DFT results

formula & symmetry & theory & result & expt. \\
\hline
UIn$_{2}$PbCl$_{8}$ & P2/m, monoclinic & r²SCAN+rVV10 & μ$_{0M}$ 0.063 T & - \\
NaHg$_{2}$MnCl$_{8}$ & P$\bar{1}$ & r²SCAN+U+rVV10 & μ$_{0M}$ 0.16 T & - \\
Cs$_{3}$AcU$_{2}$Te$_{6}$ & C2/m & r²SCAN+rVV10 & μ$_{0M}$ 0.14 T & - \\
La$_{6}$Ru$_{2}$Ir & C2/m & r2SCAN & μ$_{0M}$ 0.022 T; spin polarization P at the Fermi energy 2 % & - \\
Rb$_{2}$CuMnSe$_{4}$ & Fddd & r²SCAN+rVV10 & μ$_{0M}$ 0.10 T & - \\
PuCuPO & P4/nmm & r2SCAN & μ$_{0M}$ 0.82 T; spin polarization P at the Fermi energy 75 % & - \\
La$_{2}$Ni$_{5}$Ga$_{4}$ & Fmmm & r2SCAN & μ$_{0M}$ 0.033 T; spin polarization P at the Fermi energy 11 % & - \\
Rb3Sc2US6 & C2/m & r²SCAN+rVV10 & μ$_{0M}$ 0.11 T & - \\
kagome Fe$_{3}$Sn$_{2}$ & - & r2SCAN & μ$_{0M}$ 1.04 T; spin polarization P at the Fermi energy -23 % & net moment = 1.26 μB/atom (roughly, at 5 K, by magnetometry, on a single crystal) \\
ScNb3Ru4 & Pmmm & r2SCAN & μ$_{0M}$ 0.047 T; spin polarization P at the Fermi energy 41 % & - \\
V$_{2}$MnIr & F$\bar{4}$3m & r2SCAN & μ$_{0M}$ 0.42 T; spin polarization P at the Fermi energy -32 % & - \\
Ca$_{2}$LaPd & Pnma & r2SCAN & μ$_{0M}$ 0.055 T; spin polarization P at the Fermi energy 12 % & - \\